Simulation summary

formula; space group; functional; result; measured
niningerite (MgS); -; DFT (r2SCAN); "band gap pressure coefficient 27.0 meV/GPa; calculated band-gap deformation potential dE_g/d ln V -2.15 eV; calculated volume deformation potential of the minimum direct band gap -8.41 eV; inverse volume compressibility 79.7 GPa"; bulk modulus = 78.9 GPa (powder, high-pressure equation of state)
HfZr2Au4Sn4; I-42m; DFT (r2SCAN); "band gap pressure coefficient 8.8 meV/GPa; calculated band-gap deformation potential dE_g/d ln V -0.92 eV; calculated volume deformation potential of the minimum direct band gap -1.13 eV; inverse volume compressibility 104 GPa"; -
BaAg₄Cu₃F₁₂; Im3̄, cubic; DFT (r2SCAN); "band gap pressure coefficient -50.2 meV/GPa; calculated band-gap deformation potential dE_g/d ln V 3.47 eV; calculated volume deformation potential of the minimum direct band gap 3.55 eV; logarithmic volume derivative of the magnetic moment 0.02; inverse volume compressibility 69.1 GPa"; -
KFeBr₃; Pnma, orthorhombic; r2SCAN+U+rVV10; "band gap pressure coefficient -42.4 meV/GPa; calculated band-gap deformation potential dE_g/d ln V 1.06 eV; calculated volume deformation potential of the minimum direct band gap 0.73 eV; logarithmic volume derivative of the magnetic moment 0.01; inverse volume compressibility 25.0 GPa"; -
Ba₂SnS₃F₂; Pnma, orthorhombic; DFT (r2SCAN); "band gap pressure coefficient 5.6 meV/GPa; calculated band-gap deformation potential dE_g/d ln V -0.24 eV; calculated volume deformation potential of the minimum direct band gap -0.24 eV; inverse volume compressibility 42.7 GPa"; -
BaBiSe₃; P2₁2₁2₁, orthorhombic; r2SCAN+rVV10; "band gap pressure coefficient -61.6 meV/GPa; calculated band-gap deformation potential dE_g/d ln V 2.01 eV; inverse volume compressibility 32.6 GPa"; -
P2Te2O9; Cc; DFT (r2SCAN); "band gap pressure coefficient 82.3 meV/GPa; calculated band-gap deformation potential dE_g/d ln V -4.65 eV; calculated volume deformation potential of the minimum direct band gap -4.40 eV; inverse volume compressibility 56.5 GPa"; -
SrMnSeO6; P312; r2SCAN+U; "band gap pressure coefficient 14.4 meV/GPa; calculated band-gap deformation potential dE_g/d ln V -1.61 eV; calculated volume deformation potential of the minimum direct band gap -1.64 eV; logarithmic volume derivative of the magnetic moment 0.29; inverse volume compressibility 112 GPa"; -
Co(PF₆)₂; P1̄, triclinic; r2SCAN+U+rVV10; "band gap pressure coefficient -11.8 meV/GPa; calculated band-gap deformation potential dE_g/d ln V 0.33 eV; calculated volume deformation potential of the minimum direct band gap 0.12 eV; logarithmic volume derivative of the magnetic moment -0.01; inverse volume compressibility 28.2 GPa"; -
Bi₆MoO₁₂; R3̄, rhombohedral; DFT (r2SCAN); "band gap pressure coefficient -48.2 meV/GPa; calculated band-gap deformation potential dE_g/d ln V 3.25 eV; calculated volume deformation potential of the minimum direct band gap 3.27 eV; inverse volume compressibility 67.4 GPa"; -
FeV3O8; P-1; r2SCAN+U; "band gap pressure coefficient -15.9 meV/GPa; calculated band-gap deformation potential dE_g/d ln V 2.58 eV; calculated volume deformation potential of the minimum direct band gap 2.19 eV; logarithmic volume derivative of the magnetic moment 0.23; inverse volume compressibility 162 GPa"; -
BiMg2AlO6; R3; DFT (r2SCAN); "band gap pressure coefficient 34.9 meV/GPa; calculated band-gap deformation potential dE_g/d ln V -5.99 eV; calculated volume deformation potential of the minimum direct band gap -6.13 eV; inverse volume compressibility 172 GPa"; -